Simulation summary

At the HSE06 level, Mg47Zn6RuN36 (P-6) shows a calculated band gap Eg of 1.5 eV.

At the HSE06 level, Ti2NbSi6(001) (C222) (6.6 Å thick film) shows a calculated band gap Eg of 0.0 eV.

According to M06-SX, BeCd2S3 (P3m1) has a calculated band gap Eg of 2.6 eV.

According to r2SCAN, KLuS2 (potassium lutetium sulfide) (P6_3/mmc) has a calculated band gap Eg of 2.7 eV. In experiments on KLuS2 (R-3m), the optical gap is 4.03 eV (at room temperature, by photoluminescence excitation, on Eu-doped single-crystalline platelets).